First-principles data

ordered Cd₀.₃₇₅Hg₀.₆₂₅Se₀.₅Te₀.₅ in R3m | LDA (VWN) | calculated band-gap energy: 0.00 eV
Br₂Cl₃NY₄ in C2/m | HSE06 | calculated band-gap energy: 0.00 eV
BaSrY2Al2Ti2O12 in Cm | DD-RSH-CAM with spin-orbit coupling | calculated band-gap energy: 4.87 eV
ordered Sc₀.₅In₀.₅N in Pmn2₁ | TPSSh | calculated band-gap energy: 2.12 eV
GeS₄Zn₂ in I4̄2m | an optimally tuned hybrid with spin-orbit coupling | calculated band-gap energy: 4.15 eV
B2 RuTi, -0.5% uniaxial deformation along [111] | HSE06 | calculated band-gap energy: 0.00 eV; vs expt.: unstrained RuTi (B2, Pm-3m): band gap = 0 eV (a metal, no gap)
Cu3Ti-type Cu₃Sn | PBEsol | calculated band-gap energy: 0.00 eV; vs expt.: Cu3Sn (Cmcm): band gap = 0 eV (metallic, no gap)
Cu₂S₅Sr₂U in C2/m, (010) surface, 7.8 Å slab | HSE06 | calculated band-gap energy: 0.78 eV
As₉Ba₁₁In in Iba2 | HSE06 | calculated band-gap energy: 1.50 eV
ordered Cs₀.₅Rb₀.₅CaSb in P4mm | HSE06 | calculated band-gap energy: 2.14 eV
Rb17Na6InAl8F48 in Fm-3m | HSE06 | calculated band-gap energy: 4.92 eV
CTe₂ in Pbcn, pressure: 2 GPa | HSE06 | calculated band-gap energy: 0.42 eV
Cu₂IrO₆Zn in P1 | r2SCAN+U | calculated band-gap energy: 0.46 eV
Ca3CoO in Pm-3m, spins up-up-down | r2SCAN | calculated band-gap energy: 0.00 eV
AgMgRbTe₂ in I4̄m2, +1% [001] uniaxial strain, lateral dimensions fixed | DD-r2SCANH | calculated band-gap energy: 2.95 eV
Mn₄O₈Sr in R3̄m | r2SCAN+U | calculated band-gap energy: 0.00 eV